DFT results

Compound  Symmetry  Theory  Result  experimental value
Sn2Rb2O3  R-3m, No. 166  r2SCAN  average volume per atom 23 Å^3/atom  volume = 23.07 Å³/atom (diffraction)
cubic BP  -  PET-OMat-S (machine-learned potential)  average lattice thermal conductivity at 300 K 416.6 W/mK; isotopically pure lattice thermal conductivity κ_pure at 300 K, averaged over x, y and z 465.4 W/mK  thermal conductivity = 350 W/(m K) (300 K)